DFT results

| compound | symmetry | case | theory | remark | result | measured |
|---|---|---|---|---|---|---|
| Zr2IrZn | #38 | - | r²SCAN | - | imaginary part of the dielectric constant due to interband transitions at 3 eV 15; imaginary part of the dielectric constant due to interband transitions at 5 eV 9.4 | - |
| Cu16Zn7BeGe8S32 (2 2 1) | #111 | - | r²SCAN | may be polar | surface energy per unit area 0.61 J m⁻² | - |
| AgVO3 | #11 | - | r²SCAN | - | calculated minimum direct band gap 2.04 eV | - |
| Sr2Cu4InSn3 | #115 | - | r²SCAN | - | mean atomic volume 22.0 Å3/atom | - |
| Li2Fe(AsO4)(CO3) | P21/m | - | r2SCAN+U | - | calculated minimum direct band gap 2.61 eV | - |
| Ti2Ge | #129 | Hf-on-Ti substitution (5-fold site), site fraction 1/16 | r2SCAN-L | - | D(E) averaged from about 0.4 eV below to about 0.4 eV above EF 0.860 states/eV per atom | - |
| CaSi2B2O8 | #2 | - | r2SCAN with spin–orbit coupling | - | valence-band spin splitting Δv 0.00 meV; valence-band spin-splitting constant 0.00 eV Å; spin-orbit-induced spin splitting in the conduction band 0.00 meV; conduction band spin splitting parameter αc 0.00 eV Å | - |
| In7GaSb8 | P-4m2 | +0.8% uniaxial strain along [110] | r²SCAN | - | strain energy 0.224 meV atom⁻¹; stress along the uniaxial loading direction (positive for tension) 0.287 GPa | - |
| Zr2PdAuGa2 | #164 | superlattice with 2/2 periodicity | PBEsol | - | formation energy -0.72 eV per atom | - |
| VB2O4 | Pccn | - | r2SCAN+U | - | maximum atomic magnetic moment μ_max 2.33 μB; saturation magnetization 0.00 T; energy of the lowest non-ferromagnetic order relative to the ferromagnetic state -7 meV per magnetic atom | - |
| CdP2 | #33 | - | HSE06 | - | calculated electronic band gap 2.11 eV | CdP2 (P43212): band gap = 2.02 eV (single crystal, 293 K) |
| BaCa3S4 | P4/mmm | - | r2SCAN+rVV10 | - | Ca–S nearest-neighbor distance 2.77 Å; Ba–S nearest-neighbor distance 2.96 Å | - |